Computed values

Within GGA-PBEsol, HfNbSi4W2 (space group Pmm2, #25) is found to have a theoretical band gap of 0.0 eV.
Within r²SCAN+DMFT at 600 K, Ba6Ni5O15 (space group R32, #155) is found to have a DMFT fractional weight of one magnetic ion species in the states at the poorer gap edge of 0.00 %.
Ni9Zn2Ga (space group P4/mmm) was studied in r²SCAN, where its DOS at E_F equals 0.65 per eV per atom.
Within r²SCAN with spin–orbit coupling, electrons in SnSe5 (space group C2/m) (remark: The undoped crystal's own electrons and holes change the coefficient by 10 μV/K or more up to 10¹⁸ per cm³ at 600 K and up to 10¹⁹ at 900 K, and the second set's often at heavier doping and lower temperature too. Those values hang on the gap, and on giving electrons and holes the same relaxation time. r2SCAN usually makes a gap too narrow. HSE06 gives these bands a gap of 0.76 eV) is found to have a Seebeck coefficient (1e+18 cm⁻³ doping, 300 K) of -409 μV K⁻¹, a Seebeck coefficient (1e+19 cm⁻³ doping, 300 K) of -219 μV K⁻¹, a Seebeck coefficient (1e+20 cm⁻³ doping, 300 K) of -84 μV K⁻¹ and a Seebeck coefficient (1e+21 cm⁻³ doping, 300 K) of -28 μV K⁻¹.
AuNV2 (space group R-3m, #166) was studied in r²SCAN with spin–orbit coupling, where its m_L(V) with spins along the c direction equals -0.009 μB, its m_L(Au) with spins along the c direction equals 0.024 μB, its V orbital moment for magnetization along the a axis equals -0.006 μB and its Au orbital moment for magnetization along the a axis equals 0.013 μB.
Within r²SCAN, Cu4MnPd5 (space group P4/mmm, #123) is found to have a V_zz at the Mn nucleus of -0.40 ×10²¹ V/m², an EFG asymmetry parameter η at the Mn site of 0.00, a magnitude of the Mn quadrupole coupling constant of 3.23 MHz and a highest NQR transition frequency for Mn of 0.968 MHz.
Within MACE-MPA-0 (machine-learned potential), IrRhS6Sr (space group P312, #149) is found to have an enthalpy of formation of -0.5 eV/atom.
Within r²SCAN+rVV10, Br5CNd3 (space group P-1, #2) (remark: 4f levels left out) is found to have an energy above the convex hull of 0.0 meV per atom and a ρ of 5.17 g/cm³.
Within PET-OMat-S (machine-learned potential), CrPd6Y (space group P4/mmm, #123) (remark: not the ground state; without LO-TO splitting) is found to have an ω_max(Γ) of 201 cm⁻¹.
Within r²SCAN, CoIn2Mg (space group Cmcm, #63) is found to have an enthalpy of formation of 0.0 eV/atom.
Within r²SCAN+rVV10, an AuK2Sb(100) slab (space group Cmcm, #63) (outermost layer K, subsurface AuSb) is found to have a K surface-atom displacement along the outward normal, referenced to the slab center of -0.08 Å.
Within r²SCAN+rVV10, Br12Cs5Sb2 (space group C2/m, #12) is found to have a DOS at E_F of 0.34 per eV per atom.
Within GGA-PBEsol, Co4Ti3Ni (space group Im-3m) is found to have a lowest zone-centre optic mode frequency (negative when imaginary) of -80.33 cm⁻¹.
Hf2N2O (space group Pnma, #62) was studied in r²SCAN, where its G-modulus equals 122 GPa and its Young's modulus equals 314 GPa.
Ga8Pd2Pt3 (space group Cmmm, #65) was studied in r²SCAN, where its Pd 4d partial density of states at the Fermi level per eV per Pd atom equals 0.23, its Pt 5d partial density of states at the Fermi level per eV per Pt atom equals 0.25, its Ga 4s partial density of states at the Fermi level per eV per Ga atom equals 0.15 and its Ga 4p partial density of states at the Fermi level per eV per Ga atom equals 0.25.
a B2Fe5(100) slab (space group Cmmm, #65) (film 7.2 angstroms in thickness) was studied in SOGGA, where its N(E) within ~0.2 eV of E_F equals 0.851 states/eV per atom, its spin polarisation of the electronic states near the Fermi level equals -43.12 % and its largest local spin magnetic moment μ_spin equals 2.919 μB.
Ge3P4 (space group P-43m, #215) was studied in GW (G₀W₀@HSE06), where its theoretical minimum direct band gap equals 1.026 eV.
BaLiTe2 (space group P4/nmm, #129) was studied in r²SCAN+rVV10, where its plasma frequency ω_p equals 4.31 eV, its root-mean-square Fermi velocity equals 13.7 ×10⁵ m/s, its ρ·λ equals 36.3 ×10⁻¹⁶ Ω m², its ω_p,min equals 0.12 eV, its maximum Drude plasma frequency equals 5.27 eV and its ρλ along the most favorable axis equals 24.2 ×10⁻¹⁶ Ω m².
Within HSE, the complex formed by a Ti monovacancy and substitutional Nb on the Ti site in rutile (titanium dioxide) (remark: sensitive to the host's soft mode; shallow levels aren't counted) is found to have a lowest stable q of -3 e.
Within r²SCAN, the (0001) surface of ZrTiAl (space group P63/mmc) is found to have a surface energy per unit area of 2.0 J/m2.
In the lab, AlCo4Y (alloy, P6/mmm) shows a saturation moment per atom of 0.7 μB (4 K, magnetisation to 9 T). Within r²SCAN, AlCo4Y (space group F-43m, #216) is found to have a magnetic moment per atom of 1.0 μB per atom.
a cesium copper tribromide(110) slab (space group C2221, #20) (outermost layer Cs, subsurface Br) was studied in r²SCAN+rVV10, where its average surface stress (f_xx + f_yy)/2 (positive in tension) equals -0.1 N/m.
In the lab, SrCl2 (cubic, Fm-3m) shows a formation enthalpy of -828.9 kJ/mol (298 K). Within AM05, SrCl2 (space group P63/mmc) is found to have an enthalpy of formation of -2.6 eV/atom.
Within GGA-PBEsol, substitutional Hg on the Cd site (site 3 of 3) in Cd3S3Te2Zn2 (space group Cm, #8) (substitution level 1/9) is found to have a theoretical electronic gap between occupied and empty levels of 0.000 eV.